Calculated properties

## B1 vanadium monocarbide (VC)
PET-OMAD-S (machine-learned potential) results
mean coefficient of linear thermal expansion at T = 300 K: 8.037 ppm/K
mean Gruneisen parameter ⟨γ⟩ (300 K): 2.026
constant-pressure heat capacity (Cp) at 300 K: 35.96 J/(mol K)
entropy at 298.15 K: 33.08 J/(mol K)
experiment: linear thermal expansion coefficient 7.2 10⁻⁶/K (290 to 463 K), heat capacity 7.97 cal/(mol K) (293 K), standard entropy 27.6 J/(mol K) (298 K)

## elemental silver (Ag)
DFT-PBEsol results
mean coefficient of linear thermal expansion at T = 300 K: 16.84 ppm/K
mean Gruneisen parameter ⟨γ⟩ (300 K): 2.455
constant-pressure heat capacity (Cp) at 300 K: 25.35 J/(mol K)
entropy at 298.15 K: 41.43 J/(mol K)
experiment: linear thermal expansion coefficient 18.9 10⁻⁶/K (298 K, CRC Handbook value), Grüneisen parameter 2.4 (300 K, nominal value), heat capacity 25.2 J/(mol K) (293 K, purest), standard entropy 43 J/(mol K) (cubic, 298 K)

## niobium metal (Nb)
DFT-PBE results
mean coefficient of linear thermal expansion at T = 300 K: 7.760 ppm/K
mean Gruneisen parameter ⟨γ⟩ (300 K): 1.785
constant-pressure heat capacity (Cp) at 300 K: 25.23 J/(mol K)
entropy at 298.15 K: 36.14 J/(mol K)
experiment: linear thermal expansion coefficient 7.1 10⁻⁶/K (bcc, 298 K), Grüneisen parameter 1.68, heat capacity 24.9 J/(mol K) (bcc, 293 K), standard entropy 36.5 J/(mol K) (298 K)

## SrCa [P4/mmm]
DFT (LDA) results
mean coefficient of linear thermal expansion at T = 300 K: 19.06 ppm/K
mean Gruneisen parameter ⟨γ⟩ (300 K): 0.957
constant-pressure heat capacity (Cp) at 300 K: 51.52 J/(mol K)
entropy at 298.15 K: 95.34 J/(mol K)

## rock-salt strontium sulphide (SrS) [Fm-3m]
DFT-PBE results
mean coefficient of linear thermal expansion at T = 300 K: 14.59 ppm/K
mean Gruneisen parameter ⟨γ⟩ (300 K): 1.500
constant-pressure heat capacity (Cp) at 300 K: 48.40 J/(mol K)
entropy at 298.15 K: 69.76 J/(mol K)
experiment: linear thermal expansion coefficient 14 10⁻⁶/K (rock salt, 298 K), heat capacity 11.64 cal/(mol K) (293 K), standard entropy 68.2 J/(mol K) (298.15 K, evaluated compilation)

## AlB3As4 [P-43m]
DFT-PBEsol results
mean coefficient of linear thermal expansion at T = 300 K: 4.545 ppm/K
mean Gruneisen parameter ⟨γ⟩ (300 K): 0.773
constant-pressure heat capacity (Cp) at 300 K: 153.44 J/(mol K)
entropy at 298.15 K: 156.48 J/(mol K)

## NaLiNb2O6 [R3]
DFT-PBEsol results
mean coefficient of linear thermal expansion at T = 300 K: 20.27 ppm/K
mean Gruneisen parameter ⟨γ⟩ (300 K): 1.682
constant-pressure heat capacity (Cp) at 300 K: 198.2 J/(mol K)
entropy at 298.15 K: 196.5 J/(mol K)

## rock-salt LaSe [Fm-3m]
PET-OMAD-S (machine-learned potential) results
mean coefficient of linear thermal expansion at T = 300 K: 7.586 ppm/K
mean Gruneisen parameter ⟨γ⟩ (300 K): 1.320
constant-pressure heat capacity (Cp) at 300 K: 48.88 J/(mol K)
entropy at 298.15 K: 83.92 J/(mol K)
experiment: heat capacity 11.757 cal/(mol K) (298 K), standard entropy 19.4 cal/(mol K) (298 K)

## zinc(II) oxide (ZnO) [F-43m], external pressure of 3 GPa
PET-OMAD-S (machine-learned potential) results
mean coefficient of linear thermal expansion at T = 300 K: 2.200 ppm/K
mean Gruneisen parameter ⟨γ⟩ (300 K): 0.360
constant-pressure heat capacity (Cp) at 300 K: 39.96 J/(mol K)
entropy at 298.15 K: 45.42 J/(mol K)
experiment: ZnO (P63mc) at ambient pressure: Grüneisen parameter 0.81, standard entropy 43.64 J/(mol K) (single crystal, 298.15 K, calorimetry); ZnO (zincite, P63mc): linear thermal expansion coefficient 6.8 10⁻⁶/K (mean coefficient on heating, labelled alpha-1000; bulk linear, not along one axis); ZnO (zincite, P63mc) at ambient pressure: heat capacity 40.25 J/(mol K) (298 K)

## CsRb3Pd2C4 [Cm]
PET-OMAD-S (machine-learned potential) results
mean coefficient of linear thermal expansion at T = 300 K: 24.51 ppm/K
mean Gruneisen parameter ⟨γ⟩ (300 K): 1.356
constant-pressure heat capacity (Cp) at 300 K: 218.4 J/(mol K)
entropy at 298.15 K: 371.1 J/(mol K)

## NaI [Fm-3m]
DFT-PBE results
mean coefficient of linear thermal expansion at T = 300 K: 45.84 ppm/K
mean Gruneisen parameter ⟨γ⟩ (300 K): 1.784
constant-pressure heat capacity (Cp) at 300 K: 52.72 J/(mol K)
entropy at 298.15 K: 101.12 J/(mol K)
experiment: linear thermal expansion coefficient 45.5 10⁻⁶/K (300 K), Grüneisen parameter 1.71 (NaCl structure, from thermal data), heat capacity 52.1 J/(mol K) (298 K), standard entropy 98.53 J/(mol K) (298 K)

## LuTi3N4 [Pm-3m]
DFT-PBEsol results
mean coefficient of linear thermal expansion at T = 300 K: 8.197 ppm/K
mean Gruneisen parameter ⟨γ⟩ (300 K): 2.025
constant-pressure heat capacity (Cp) at 300 K: 158.00 J/(mol K)
entropy at 298.15 K: 141.04 J/(mol K)

## rock-salt CsF [Fm-3m], at 1 GPa
DFT-PBEsol results
mean coefficient of linear thermal expansion at T = 300 K: 27.41 ppm/K
mean Gruneisen parameter ⟨γ⟩ (300 K): 1.626
constant-pressure heat capacity (Cp) at 300 K: 50.38 J/(mol K)
entropy at 298.15 K: 89.66 J/(mol K)
experiment: CsF (Fm-3m) at ambient pressure: linear thermal expansion coefficient 32 10⁻⁶/K (298 K), Grüneisen parameter 1.49 (expansion), heat capacity 51.1 J/(mol K) (298 K), standard entropy 92.8 J/(mol K) (298.15 K, evaluated compilation)

## B2 PdCu
PET-OMAD-S (machine-learned potential) results
mean coefficient of linear thermal expansion at T = 300 K: 14.10 ppm/K
mean Gruneisen parameter ⟨γ⟩ (300 K): 2.345
constant-pressure heat capacity (Cp) at 300 K: 48.76 J/(mol K)
entropy at 298.15 K: 69.38 J/(mol K)

## ScNi2Si2 [Fmmm]
DFT-PBEsol results
mean coefficient of linear thermal expansion at T = 300 K: 10.04 ppm/K
mean Gruneisen parameter ⟨γ⟩ (300 K): 1.691
constant-pressure heat capacity (Cp) at 300 K: 112.45 J/(mol K)
entropy at 298.15 K: 121.50 J/(mol K)

## half-Heusler YNiBi [F-43m]
DFT-PBEsol results
mean coefficient of linear thermal expansion at T = 300 K: 11.41 ppm/K
mean Gruneisen parameter ⟨γ⟩ (300 K): 1.690
constant-pressure heat capacity (Cp) at 300 K: 73.20 J/(mol K)
entropy at 298.15 K: 111.78 J/(mol K)

## rock-salt barium sulphide (BaS)
PET-OMAD-S (machine-learned potential) results
mean coefficient of linear thermal expansion at T = 300 K: 12.96 ppm/K
mean Gruneisen parameter ⟨γ⟩ (300 K): 1.368
constant-pressure heat capacity (Cp) at 300 K: 48.92 J/(mol K)
entropy at 298.15 K: 80.76 J/(mol K)
experiment: linear thermal expansion coefficient 12 10⁻⁶/K (cubic, 298 to 1273 K), heat capacity 49.37 J/(mol K) (298 K), standard entropy 78.2 J/(mol K) (cubic, 298 K)

## VFeSb [F-43m]
PET-OMAD-S (machine-learned potential) results
mean coefficient of linear thermal expansion at T = 300 K: 9.105 ppm/K
mean Gruneisen parameter ⟨γ⟩ (300 K): 1.903
constant-pressure heat capacity (Cp) at 300 K: 69.15 J/(mol K)
entropy at 298.15 K: 84.36 J/(mol K)

## antifluorite lithium sulphide (Li2S)
DFT-PBEsol results
mean coefficient of linear thermal expansion at T = 300 K: 21.72 ppm/K
mean Gruneisen parameter ⟨γ⟩ (300 K): 1.213
constant-pressure heat capacity (Cp) at 300 K: 63.78 J/(mol K)
entropy at 298.15 K: 58.86 J/(mol K)
experiment: standard entropy 60.7 J/(mol K) (cubic, 298 K)

## Y4SeS3 [Pm-3m]
DFT-PBEsol results
mean coefficient of linear thermal expansion at T = 300 K: 11.80 ppm/K
mean Gruneisen parameter ⟨γ⟩ (300 K): 1.905
constant-pressure heat capacity (Cp) at 300 K: 191.20 J/(mol K)
entropy at 298.15 K: 254.80 J/(mol K)

## CsCl-type LiAg [Pm-3m]
DFT-PBEsol results
mean coefficient of linear thermal expansion at T = 300 K: 31.32 ppm/K
mean Gruneisen parameter ⟨γ⟩ (300 K): 1.925
constant-pressure heat capacity (Cp) at 300 K: 47.26 J/(mol K)
entropy at 298.15 K: 67.14 J/(mol K)

## alpha-chromium metal (Cr)
DFT-PBEsol results
mean coefficient of linear thermal expansion at T = 300 K: 6.320 ppm/K
mean Gruneisen parameter ⟨γ⟩ (300 K): 1.615
constant-pressure heat capacity (Cp) at 300 K: 22.55 J/(mol K)
entropy at 298.15 K: 22.10 J/(mol K)
experiment: linear thermal expansion coefficient 6.2 10⁻⁶/K (273 to 373 K), Grüneisen parameter 0.9, heat capacity 23.3 J/(mol K) (bcc, 293 K), standard entropy 23.8 J/(mol K) (bcc, 298 K)

## NaCl-type calcium sulphide (CaS)
PET-OMAD-S (machine-learned potential) results
mean coefficient of linear thermal expansion at T = 300 K: 12.12 ppm/K
mean Gruneisen parameter ⟨γ⟩ (300 K): 1.286
constant-pressure heat capacity (Cp) at 300 K: 46.78 J/(mol K)
entropy at 298.15 K: 56.74 J/(mol K)
experiment: linear thermal expansion coefficient 14.8 10⁻⁶/K (cubic, 273 to 1123 K), heat capacity 47.4 J/(mol K) (300 K), standard entropy 56.5 J/(mol K) (B1, 298 K)

## Sc2SeS [P4/mmm]
PET-OMAD-S (machine-learned potential) results
mean coefficient of linear thermal expansion at T = 300 K: 15.62 ppm/K
mean Gruneisen parameter ⟨γ⟩ (300 K): 2.155
constant-pressure heat capacity (Cp) at 300 K: 94.44 J/(mol K)
entropy at 298.15 K: 114.76 J/(mol K)

## NaCl-type sodium hydride (NaH), external pressure of 6 GPa
DFT-PBE results
mean coefficient of linear thermal expansion at T = 300 K: 16.50 ppm/K
mean Gruneisen parameter ⟨γ⟩ (300 K): 1.011
constant-pressure heat capacity (Cp) at 300 K: 31.18 J/(mol K)
entropy at 298.15 K: 32.26 J/(mol K)
experiment: NaH (Fm-3m) at ambient pressure: linear thermal expansion coefficient 64 10⁻⁶/K (300 to 673 K), heat capacity 36 J/(mol K) (298 K), standard entropy 40 J/(mol K) (298.15 K, evaluated compilation)

## delafossite CuAlO2 [R-3m]
DFT-PBEsol results
mean coefficient of linear thermal expansion at T = 300 K: 6.367 ppm/K
mean Gruneisen parameter ⟨γ⟩ (300 K): 1.119
constant-pressure heat capacity (Cp) at 300 K: 71.40 J/(mol K)
entropy at 298.15 K: 65.60 J/(mol K)
experiment: linear thermal expansion coefficient 4.1 10⁻⁶/K (delafossite, along c), standard entropy 67 J/(mol K) (298 K)

## zinc-blende gallium(III) nitride (GaN) [F-43m]
DFT-PBEsol results
mean coefficient of linear thermal expansion at T = 300 K: 3.858 ppm/K
mean Gruneisen parameter ⟨γ⟩ (300 K): 0.840
constant-pressure heat capacity (Cp) at 300 K: 35.60 J/(mol K)
entropy at 298.15 K: 32.90 J/(mol K)
experiment: GaN (P63mc): heat capacity 35.4 J/(mol K) (single crystal, 298 K, DSC), standard entropy 36.4 J/(mol K) (at 298 K, by low-temperature heat-capacity calorimetry); GaN (hexagonal, P63mc): linear thermal expansion coefficient 5.59 10⁻⁶/K

## Nb3Mo [Fm-3m]
DFT-PBEsol results
mean coefficient of linear thermal expansion at T = 300 K: 6.625 ppm/K
mean Gruneisen parameter ⟨γ⟩ (300 K): 1.724
constant-pressure heat capacity (Cp) at 300 K: 97.72 J/(mol K)
entropy at 298.15 K: 127.36 J/(mol K)

## cubic boron arsenide (BAs) [F-43m], external pressure of 3 GPa
DFT-PBE results
mean coefficient of linear thermal expansion at T = 300 K: 3.824 ppm/K
mean Gruneisen parameter ⟨γ⟩ (300 K): 0.798
constant-pressure heat capacity (Cp) at 300 K: 34.30 J/(mol K)
entropy at 298.15 K: 31.44 J/(mol K)
experiment: BAs (F-43m) at ambient pressure: linear thermal expansion coefficient 4.2 10⁻⁶/K (298 K, X-ray diffraction), Grüneisen parameter 0.82 (295 K, from measured expansion), heat capacity 32.382 J/(mol K) (298.15 K), standard entropy 31.5 J/(mol K) (298 K)

## indium disilicate (In2Si2O7) [C2/m]
DFT-PBEsol results
mean coefficient of linear thermal expansion at T = 300 K: 2.172 ppm/K
mean Gruneisen parameter ⟨γ⟩ (300 K): 0.438
constant-pressure heat capacity (Cp) at 300 K: 189.5 J/(mol K)
entropy at 298.15 K: 189.6 J/(mol K)

## MgZn3Se4 [Cm]
DFT-PBEsol results
mean coefficient of linear thermal expansion at T = 300 K: 5.750 ppm/K
mean Gruneisen parameter ⟨γ⟩ (300 K): 0.617
constant-pressure heat capacity (Cp) at 300 K: 188.40 J/(mol K)
entropy at 298.15 K: 288.00 J/(mol K)

## Ba2Mg4BiAs3 [Cm]
PET-OMAD-S (machine-learned potential) results
mean coefficient of linear thermal expansion at T = 300 K: 14.63 ppm/K
mean Gruneisen parameter ⟨γ⟩ (300 K): 1.309
constant-pressure heat capacity (Cp) at 300 K: 241.4 J/(mol K)
entropy at 298.15 K: 375.4 J/(mol K)